Computed values

* orthorhombic AsMnNaO4 (Pnma, no. 62): r2SCAN+U volume 12.8 Å^3/atom; vs experiment: volume = 12.76 Å³/atom (diffraction)
* tetragonal NiTi2 (I4/mmm, no. 139), (001) in-plane biaxial strain of -1.2%: DFT (LDA) volume 13.5 Å^3/atom; vs experiment: unstrained NiTi2 (Fd-3m): volume = 14.94 Å³/atom (diffraction)
* trigonal As2AuCdLa (P3m1, no. 156): vdW-DF2 volume 28.6 Å^3/atom
* tetragonal Ag2Al2Cu2MnZn (P4mm, no. 99), superlattice with a 1 + 1 repeat: DFT (PBEsol) volume 14.0 Å^3/atom